Calculated properties

## ThSi2-type YSi2 in I41/amd, +1.2% biaxial strain in the (001) plane
r2SCAN results
mean atomic volume: 19.3 Å^3/atom
measured: unstrained YSi2 (P6/mmm): volume 17.71 Å³/atom (diffraction)

## monoclinic perovskite bismuth scandium oxide
r2SCAN results
O a-axis RMS displacement at 298 K: 0.099 Å
b-axis RMS displacement of O at 298 K: 0.095 Å
root-mean-square displacement of oxygen along the c axis at 298 K: 0.092 Å

## W₂Al, thin film exposing the (11-20) face, about 13 Å thick ({110} on the underlying cubic axes)
r2SCAN results
work function φ: 4.93 eV

## AlInP₂(112) [zincblende (110)]/AlInAs₂(112) [zincblende (110)] interface, coincidence cell 2
r²SCAN+rVV10 results
work of separation W_sep: 1.79 J m⁻²
shortest interatomic distance across the interface: 2.39 Å
interface dipole potential step: 0.06 eV

## Mn₂FeAl₃ in C2/m
r2SCAN results
modulus of rigidity (G): 66 GPa
modulus of elasticity: 165 GPa

## In₅P₃Te₃ in Pmm2
r²SCAN+rVV10 results
reflectivity at 450 nm: 36 %
reflectivity at 550 nm: 35 %
reflectivity at 633 nm: 33 %
reflectivity at 650 nm: 34 %

## AuSb2 in Pa-3
r2SCAN results
upper limit of the phonon spectrum: 162 1/cm
arithmetic mean of the phonon frequencies: 106 1/cm
equivalent Debye temperature for the first phonon frequency moment: 204 K
largest phonon DOS gap: 0 1/cm
ZPE: 19.8 meV/atom
specific heat capacity at constant volume cV (T = 298 K): 0.166 J/g·K
measured: Debye temperature 152 K (from 197Au recoil-free fraction, Mössbauer recoil-free fraction)

## Ti₄CoPd₃ in P4/mmm
r2SCAN results
fractional change in magnetic moment per fractional change in volume: 1.54
bulk modulus: 157 GPa

## amorphous Al61P17B14Si8 oxide
r²SCAN+rVV10 results
remark: a learned potential made the glass; this method failed its lab check; its conductivities tend to be low
κAF at 600 K: 1.31 W/mK

## Cs₁₀CrAs₁₄O₄I₂ in P1, start: HSE06
derived from G0W0 from HSE06 results
G₀W₀ quasiparticle gap opening relative to HSE06: 1.16 eV

## Na₃Mn₂CrS₆ in C2/m
r2SCAN results
energy above the hull (EAH): 22 meV/atom
energy of cohesion: 3.74 eV atom⁻¹
density ρ: 3.21 g/cc

## Nb2Co2InSb in I-42d, holes
r²SCAN + spin-orbit coupling results
remark: The undoped crystal's own electrons and holes change the coefficient by 10 μV/K or more up to 10¹⁹ per cm³ at 900 K, and the second set's often at heavier doping and lower temperature too. Those values hang on the gap, and on giving electrons and holes the same relaxation time. HSE06 gives these bands a gap of 0.89 eV
900 K Seebeck coefficient when doped to 1e+18 carriers per cubic centimeter: 242 μV K⁻¹
900 K Seebeck coefficient when doped to 1e+19 carriers per cubic centimeter: 441 μV K⁻¹
900 K Seebeck coefficient when doped to 1e+20 carriers per cubic centimeter: 289 μV K⁻¹
900 K Seebeck coefficient when doped to 1e+21 carriers per cubic centimeter: 152 μV K⁻¹

## NdCu4Au in F-43m
r2SCAN results
absorption cross section per particle volume (C_abs/V) for a small sphere immersed in water, 400 to 700 nm: 14 μm²/μm³
absorption cross section per particle volume (C_abs/V) for a small sphere immersed in water, 700 to 1350 nm: 9.5 μm²/μm³

## Ag₂CdSiTe₄ in I-42m, on the lattice of Ag2CdGeTe4
r2SCAN results
lowest q = 0 optical phonon frequency ν_opt (minus sign if imaginary): 30.76 1/cm

## C₁₀H₉F₃N₂O in P2₁
r²SCAN+rVV10 results
electron effective mass m*: 6.30 m0

## Nb₃Se₄ in C2/m
r2SCAN results
modulus of rigidity (G): 56.0 GPa
modulus of elasticity: 139 GPa
Poisson's ratio (μ): 0.24
density ρ: 6.89 g/cc
bulk modulus: 90.3 GPa
AU: 0.26

## HfAs in R3m
rev-vdW-DF2 results
near-Fermi-level density of states (DOS, window half-width ≈ 0.4 eV): 0.288 states/eV per atom

## CaSn in Cmcm
r2SCAN results
ρ × λ (worst axis): 51.6 ×10⁻¹⁶ Ω m²

## Ti2TaAl3 in Cmmm, (010) surface, 11.9 Å film
r2SCAN results
nearest-neighbor distance averaged over all atoms: 2.792 Å
film thickness measured between the outermost atomic centers: 9.915 Å
min. internuclear distance: 2.773 Å

## Cu2GeS3 in Cmc21
r2SCAN results
⟨ε∞⟩: 10.25

## ZnSn₂F₆ in P2₁/c
r2SCAN results
electronic dielectric constant: 2.61
ionic contribution to the dielectric constant: 5.02
RI: 1.62
double refraction: 0.031
reflectance R (hν < Eg): 0.056
electronic polarizability: 13.7 Å³ per formula unit

## Sc₄C₅ in Pbam
r2SCAN results
3d orbital population per Sc atom (occupied states): 1.8
occupied Sc 3d band center relative to the Fermi level: -2.75 eV
2p orbital population per C atom (occupied states): 3.3
occupied C 2p band center relative to the Fermi level: -4.13 eV

## Ti₅SiB₂ in I4/mcm
r2SCAN results
optical dielectric constant (real part, 633 nm): 4.0
Im(ε) at 633 nm: 21

## Fr3(HSeO4)(SeO4) in Cm
r²SCAN shifted to the HSE06 gap results
refractive index along c* at a wavelength of 589 nm: 1.65
refractive index along the b axis at 589 nm: 1.67
refractive index along the a axis at 589 nm: 1.69